First-principles data

At the r²SCAN level, GdGa2 [No. 191] shows an E_f of -0.74 eV atom⁻¹. Experiment gives it a formation enthalpy of -218.4 kJ/mol (high-temperature direct synthesis calorimetry). At the r²SCAN level, Li2NiPb [F-43m] shows an E_f of -0.20 eV atom⁻¹. At the r2SCAN+D4 level, YSeBr [No. 59] shows an E_f of -2.18 eV atom⁻¹. According to r²SCAN, CaF2-type platinum dialuminide has an E_f of -0.97 eV atom⁻¹. Experimentally, it has a formation enthalpy of -252 kJ/mol (quoted from the de Boer and Pretorius compilations). According to r²SCAN, CsTi2(PO3F)2(PO4)F2 [No. 13] has an E_f of -2.92 eV atom⁻¹. At the r²SCAN level, CaCu5-type LaCu5 [P6/mmm] shows an E_f of -0.14 eV atom⁻¹. Measurements on LaCu5 (P6/mmm) find a formation enthalpy of -75.7 kJ/mol (298 K). At the r2SCAN+U level, FeTiSbO6 [No. 146] shows an E_f of -2.11 eV atom⁻¹. According to r²SCAN, LaCo5H4 [Cmmm] has an E_f of -0.11 eV atom⁻¹. According to r²SCAN, Cu3Au-type NbIr3 has an E_f of -0.67 eV atom⁻¹. According to r²SCAN, MnFeGe4 [No. 125] has an E_f of 0.07 eV atom⁻¹. At the GGA-PBE level, ordered Hg0.5Zn0.5S [No. 156] shows an E_f of -0.44 eV atom⁻¹. At the r2SCAN+U level, ZnVBrCl3 [No. 26] shows an E_f of -1.32 eV atom⁻¹. According to r²SCAN, Mg3Ga8TeO18 [No. 143] has an E_f of -2.12 eV atom⁻¹. At the GGA-PBE level, ErScO3 [Pnma] shows an E_f of -3.54 eV atom⁻¹. At the r2SCAN+rVV10 level, RuRhSb2 [No. 26] shows an E_f of -0.40 eV atom⁻¹. According to r²SCAN, Na3ScV2O8 [No. 147] has an E_f of -2.71 eV atom⁻¹. According to GGA-PBE, Eu3S2F4 [I4/mmm] has an E_f of -3.10 eV atom⁻¹. At the r2SCAN+D4 level, AsClF4 [No. 63] shows an E_f of -1.93 eV atom⁻¹. At the GGA-PBE level, LaHf4TaO12 [No. 44] shows an E_f of -3.32 eV atom⁻¹. According to r2SCAN+rVV10, BaSnBr3F [No. 11] has an E_f of -2.08 eV atom⁻¹. At the r2SCAN+rVV10 level, Sr5Cu6ThO12 [No. 12] shows an E_f of -2.15 eV atom⁻¹. According to r2SCAN+rVV10, LuSbTe [No. 129] has an E_f of -1.13 eV atom⁻¹. According to r²SCAN, Sr3Ti3O6(BO3)2 [No. 189] has an E_f of -3.20 eV atom⁻¹. At the r2SCAN+rVV10 level, SrCaTi2O6 [Pmn21] shows an E_f of -3.50 eV atom⁻¹. At the r²SCAN level, LaMnPO [No. 129] shows an E_f of -2.23 eV atom⁻¹. At the vdW-DF-C09 level, LiAgIn2Te4 [No. 82] shows an E_f of -0.35 eV atom⁻¹. According to r²SCAN, Rb4Cr3O11 [No. 8] has an E_f of -2.06 eV atom⁻¹. At the GGA-PBEsol level, Bi2ZnPdO6 [No. 14] shows an E_f of -1.07 eV atom⁻¹. According to GGA-PBE, Mg2Ir6B [Fm-3m] has an E_f of -0.27 eV atom⁻¹. At the r²SCAN level, KNa3FeO3 [No. 36] shows an E_f of -1.44 eV atom⁻¹. At the r²SCAN level, VO(PO4) [P4/n] shows an E_f of -2.43 eV atom⁻¹. Experiment gives VO(PO4) (phase not stated) a formation enthalpy of -1658.5 kJ/mol (298 K). According to r²SCAN, ordered W0.5Mo0.5N [No. 156] has an E_f of -0.17 eV atom⁻¹.